W2NbC3 (P-6m2) by r2SCAN => K0 355 GPa
Ir3Pt (0001) surface (P63/mmc), 4.5-Å-thick slab by PBEsol => density of states within about 0.2 eV of the Fermi energy 1.316 states/eV per atom
cubic BaCl2 (Fm-3m) by PET-OMAD-S (machine-learned potential) => ν_VRH 0.374, polycrystalline longitudinal sound velocity 3.457 km s⁻¹, polycrystalline transverse sound velocity 1.551 km s⁻¹, Debye characteristic temperature from elastic data 164.6 K
A15 Nb3Pb (Pm-3n) by r2SCAN => mean atomic volume 19.2 Å³/atom; vs lab value: volume 18.30 Å³/atom (diffraction)
Ba2GeS (Pnma) by r2SCAN+rVV10 => mean atomic volume 32.4 Å³/atom
BaCO3 (R3m), +3% uniaxial strain along [0001] by r2SCAN => a-axis length 5.334 Å, ρ 4.321 g/cc, average distance from each atom to its closest neighbor 1.583 Å, minimum first-shell coordination distance d_min of O 1.294 Å, longest O bond length in the first coordination shell 1.294 Å; vs lab value: unstrained BaCO3 (witherite, Pnma): density 4.29 g/cm³
Mn4Co3GaC (I4mm) by r2SCAN => ΔHf -0.12 eV/atom
Ta6V2O11 (P-3m1) by PBE => net magnetization 0.00 μ_B/atom
LaFe3Ge (P4/nmm) by r2SCAN => maximum local moment m_max 2.83 Bohr magnetons, spontaneous magnetization 0.00 T, Fermi-level spin polarization magnitude 0.0 %, energy of the lowest non-ferromagnetic order relative to the ferromagnetic state -5 meV per magnetic atom
Pu2RuSi3 (Fmmm) by r2SCAN => ρ 9.65 g/cc, formation energy ΔEcp relative to the most competing phases 130 meV/atom, energy of cohesion 5.08 eV/atom, density of states at the Fermi level 1.03 per eV per atom
cadmium hafnate (CdHfO3) (R3c) by r2SCAN => calculated band gap 3.06 eV
TaVMoP3 (P-6) by PET-OMAD-S (machine-learned potential) => lowest Γ-point phonon frequency excluding acoustic modes (imaginary reported as negative) 169.5 cm⁻¹
barium trisulfide (BaS3) (P-421m) by r2SCAN+rVV10 => largest principal effective mass of holes 1.60 mₑ, separation ΔE between the top valence band and the next lower band at the hole band edge 0.00 eV, minimum interband spacing to the next-higher band over near-edge electron states 0.08 eV, closest approach in energy of the top valence band to the next lower band around the VBM 0.00 eV, energy separation between the CBM and the opposite-spin conduction band edge 0.00 eV, magnitude of the exchange splitting of the valence band edge 0.00 eV
Cs2AuCl4 (P-1) by rev-vdW-DF2 => ρ 4.37 g/cc, formation energy ΔEcp relative to the most competing phases 69 meV/atom, density of states at the Fermi level 0.07 per eV per atom
L12 LuPd3 by PET-OMat-S (machine-learned potential) => lowest Γ-point phonon frequency excluding acoustic modes (imaginary reported as negative) 106.6 cm⁻¹
Ta3Ni2Si (Fd-3m) by PBEsol => density of states within about 0.4 eV of the Fermi energy 0.835 states/eV per atom
Ta3PdH3 (P4/mmm) by PBE => mean atomic volume 10.7 Å³/atom
AlH3 (R-3c) by HSE06@PBE => calculated smallest direct gap 3.814 eV; vs lab value: optical gap 3.72 eV (powder, UV-vis diffuse reflectance absorption edge)
Th3RhAl5 (P-62m) by PBEsol => lowest principal resistivity ρ_min at room temperature (phonon scattering only) 28.39 uOhm cm, ratio of the resistivity along the least conductive direction to that along the most conductive 1.62, resistivity due to phonon scattering at 77 K, calculated with Ziman's formula 6.31 uOhm cm, phonon-limited TCR at room temperature 0.36 % per K, electron momentum relaxation time at room temperature (Drude model) 16.3 fs, ħω_p (PBEsol) 2.81 eV
RaMn2OsO6 (P1) by r2SCAN => ρ 6.77 g/cc, energy of cohesion 5.23 eV/atom
BaCrHO2 (Ama2) by r2SCAN => ρ 5.71 g/cc, energy of cohesion 4.79 eV/atom
Rb2CdPb (Cmcm) by r2SCAN => calculated band gap 0.30 eV
LiV2O3(OH) (P21/m) by r2SCAN+U+rVV10 => net magnetization 0.00 μ_B/atom
spinel CdAl2O4 (Fd-3m) by r2SCAN => mean atomic volume 10.5 Å³/atom
Y3Si3Cl2 (C2/m) by r2SCAN+rVV10 => ΔHf -1.44 eV/atom
Ra3Tm4O9 (R-3) by r2SCAN => ρ 9.29 g/cc
γ-titanium monoaluminide by r2SCAN => ρ 3.87 g/cc, formation energy ΔEcp relative to the most competing phases -21 meV/atom, energy of cohesion 4.58 eV/atom, density of states at the Fermi level 0.78 per eV per atom; vs lab value: TiAl (L1_0, P4/mmm): cohesive energy 4.51 eV per atom; TiAl (γ, P4/mmm): density 3.83 g/cm³
Ti2Pb2C (P63/mmc) by r2SCAN => modulus of rigidity (G) 40 GPa
FrFeF6 (R-3) by r2SCAN+U (remark: the magnetic order is undecided) => net magnetization 0.00 μ_B/atom
KHgSbS3 (C2/c) by r2SCAN+rVV10 => ρ 4.80 g/cc, formation energy ΔEcp relative to the most competing phases 1 meV/atom, energy of cohesion 2.94 eV/atom
Fe3Ni (Fm-3m) by r2SCAN => modulus of rigidity (G) 91 GPa, Young's modulus E 235 GPa
NiAs-type zirconium monotelluride by PBEsol => calculated band gap 0.00 eV